orthorhombic MnO8Sb2V (Cmmm) by r²SCAN+U and HSE06 -> strongest IR peak position 492 1/cm, maximum IR mode intensity 3922 km/mol, total infrared absorption intensity 9886 km/mol, highest polar LO phonon frequency 802 1/cm
orthorhombic Pd4Sb4Sr3(103) slab (Immm) by r2SCAN -> vacuum work function 3.33 eV
monoclinic B4Ho2NiO10 (P21/c), T = 300 K by r²SCAN+U -> median phonon MFP for thermal transport 100 nm, median heat-carrier speed 3.7 km/s, median lifetime of heat-carrying phonons 28 ps
monoclinic InK3Na2O4 (P21/c) by r2SCAN -> energy above the ground-state hull 0.0 meV atom⁻¹, cohesion energy 3.38 eV per atom, ρ 3.22 g/cm³
triclinic In2SeTe3Zn (P1), substitutional Fe on the Zn site (Fe_Zn), growth conditions giving the lowest defect formation energy by r²SCAN+rVV10 with HSE06 band edges (remark: further charges may be stable) -> defect formation energy with EF halfway between the VBM and CBM 0.28 eV
orthorhombic C7H7CuINO (P212121) by r²SCAN+rVV10 -> G 5.8 GPa, modulus of elasticity 15.1 GPa, negative ratio of transverse to axial strain 0.30, ρ 2.49 g/cm³, bulk modulus B 12.3 GPa, universal anisotropy index A^U 1.3
rhombohedral In7S10 (R32), T = 300 K by r²SCAN+rVV10 -> phononic part of the thermal conductivity 1.2 W m⁻¹ K⁻¹, κ_lat without phonon-isotope scattering 1.2 W m⁻¹ K⁻¹, lattice thermal conductivity κL for 100 nm grains 0.74 W m⁻¹ K⁻¹, lattice thermal diffusivity 0.82 mm²/s, ρc_v 1.44 MJ/(m³ K), anharmonic linewidth/frequency (heat-capacity-weighted, %) 2.2
monoclinic LaMg11Rh (C2/m) by r2SCAN -> plasma frequency 3.70 eV, RMS Fermi velocity 4.79 ×10⁵ m/s, ρ·λ 18.8 ×10⁻¹⁶ Ω m², lowest plasma frequency ωp 3.42 eV, Drude plasma energy (maximum over directions) 4.04 eV, resistivity × MFP along the best axis 16.6 ×10⁻¹⁶ Ω m²
trigonal AuRh2Sr6 (P-31m) by r2SCAN (remark: metallic, and in good metals electrons carry most of the heat) -> K/G 2.46, longitudinal sound velocity 2.95 km/s, speed of sound (transverse waves) 1.52 km/s, vm 1.70 km/s, T_Debye 151 K, amorphous limit of the lattice thermal conductivity 0.30 W m⁻¹ K⁻¹
tetragonal Ni2Sc5Te (I4/mcm) by r2SCAN -> shortest Ni–Ni bond length 2.64 Å, nearest-neighbour bond length d(Sc–Ni) 2.68 Å, nearest-neighbour bond length d(Sc–Te) 3.02 Å
triclinic NaP15 (P-1) by r²SCAN with spin–orbit coupling -> undoped electrical conductivity over relaxation time along the best-conducting direction at 900 K 0.0014 ×10¹⁸ per Ω m s, undoped electrical conductivity over relaxation time along the second principal axis at 900 K 0.00065 ×10¹⁸ per Ω m s, smallest principal value of intrinsic σ/τ at 900 K 0.00044 ×10¹⁸ per Ω m s
orthorhombic BaCa3Rh (Imm2) by r2SCAN -> plasma frequency 1.89 eV, RMS Fermi velocity 3.02 ×10⁵ m/s, ρ·λ 43.8 ×10⁻¹⁶ Ω m², lowest plasma frequency ωp 1.79 eV, Drude plasma energy (maximum over directions) 2.04 eV, resistivity × MFP along the best axis 40.9 ×10⁻¹⁶ Ω m²
NdPt2 (110) deposited on body-centered cubic W (110) by r²SCAN+rVV10 -> ideal work of separation 4.16 J/m2, shortest interatomic distance across the interface 2.48 Å, contact potential difference Φ(NdPt2) − Φ(W) -1.36 eV
orthorhombic InK3P2 (Ibam) by HSE06 -> theoretical minimum vertical gap between the valence and conduction bands 1.65 eV, theoretical band gap in the presence of spin-orbit coupling 1.63 eV
orthorhombic C8H13NO5S (Cmc21) by r²SCAN+rVV10 -> energy separation ΔE to the next valence band 0.26 eV
chalcopyrite BeN2Si, substitutional vanadium on the Be site by r²SCAN with HSE06 band edges -> (3+/2+) level relative to the valence band maximum 0.74 eV, (3+/2+) level's depth below the conduction band minimum 4.13 eV, (2+/+) level relative to the valence band maximum 1.77 eV, (2+/+) level's depth below the conduction band minimum 3.10 eV, (+/0) level relative to the valence band maximum 4.09 eV, (+/0) level's depth below the conduction band minimum 0.78 eV
α-O7P2Sn2 by r2SCAN -> electron effective mass at 19° from [101] 0.66 m₀, electron effective mass me* along the b direction 1.0 m₀, electron effective mass at 3° from [10−1] 1.0 m₀
rhombohedral Pb4S4SeZn (R3m) by LDA -> formation enthalpy -0.46 eV per atom
Cu3Au-type Ni3Pt, -2% equibiaxial strain in (110) by PBEsol -> lowest ω_opt(Γ) (< 0 if imaginary) 160.1 1/cm
delafossite CuO2Rh(10-11) slab (R-3m), terminated by half a layer of Cu, with O beneath, from the bulk band edges by HSE06 -> E_vac − E_VBM 6.19 eV
tetragonal Co2RhV2 (P4/mbm) by r2SCAN -> plasma frequency 3.20 eV, RMS Fermi velocity 2.72 ×10⁵ m/s, ρ·λ 14.2 ×10⁻¹⁶ Ω m², lowest plasma frequency ωp 2.53 eV, Drude plasma energy (maximum over directions) 4.22 eV, resistivity × MFP along the best axis 8.88 ×10⁻¹⁶ Ω m²
rhombohedral K3S8SnY3 (R-3m) by r²SCAN+rVV10 -> theoretical minimum vertical gap between the valence and conduction bands 1.08 eV, theoretical band gap in the presence of spin-orbit coupling 1.05 eV
Ti3VRu2Si4 (Amm2), +3% uniaxial strain along [010] by vdW-DF -> DOS within ~0.2 eV of EF 0.726 states/eV per atom, spin polarization near EF 5.36 %, max. atomic spin moment ms 0.875 μB
monoclinic Ga3Ir2Sc2 (C2/m) by r2SCAN -> ε1 at 633 nm 2.3, imaginary permittivity ε″ at 633 nm 15
orthorhombic BaCu2Se2 (Pnma) by HSE06 -> theoretical minimum vertical gap between the valence and conduction bands 1.73 eV; vs expt.: band gap = 1.63 eV (diffuse reflectance)
tetragonal CdCoOS (P4/nmm) by LDA (remark: doubtful: it includes the strain energy of another functional's geometry) -> formation enthalpy -0.70 eV per atom
orthorhombic BaS2 (Immm), +1.2% equibiaxial strain in (010) by r2SCAN -> lowest ω_opt(Γ) (< 0 if imaginary) 97.83 1/cm
tetragonal Ir3NiP4Y2 (P-4m2) by r2SCAN -> imaginary part of the dielectric constant due to interband transitions at 0.5 eV 59, imaginary part of the dielectric constant due to interband transitions at 0.75 eV 33, imaginary part of the dielectric constant due to interband transitions at 1 eV 26, imaginary part of the dielectric constant due to interband transitions at 1.25 eV 19, imaginary part of the dielectric constant due to interband transitions at 1.5 eV 16, imaginary part of the dielectric constant due to interband transitions at 2 eV 11
trigonal O6RuSrTe (P312), at a pressure of 10 GPa by r²SCAN+D3(BJ) -> net spin moment 0.22 μB/atom
tetragonal AgAlHg2S4 (I-42m), substitutional N on the S site (N_S), growth conditions giving the lowest defect formation energy by r²SCAN with HSE06 band edges -> formation energy at the VBM for charge state +1 3.34 eV, formation energy at the VBM for charge state 0 3.68 eV, formation energy at the VBM for charge state -1 4.22 eV
trigonal Cu2Ga2MgSr(11-20) slab (P-3m1), 8.5 Å slab by optB88-vdW -> vacuum work function 3.88 eV
orthorhombic Cd2K4PbSn (Amm2) by r²SCAN shifted to the HSE06 gap with spin–orbit coupling -> na(589 nm) 4.30, RI at 589 nm (along b) 2.38, refractive index at 589 nm for light polarized along c 4.14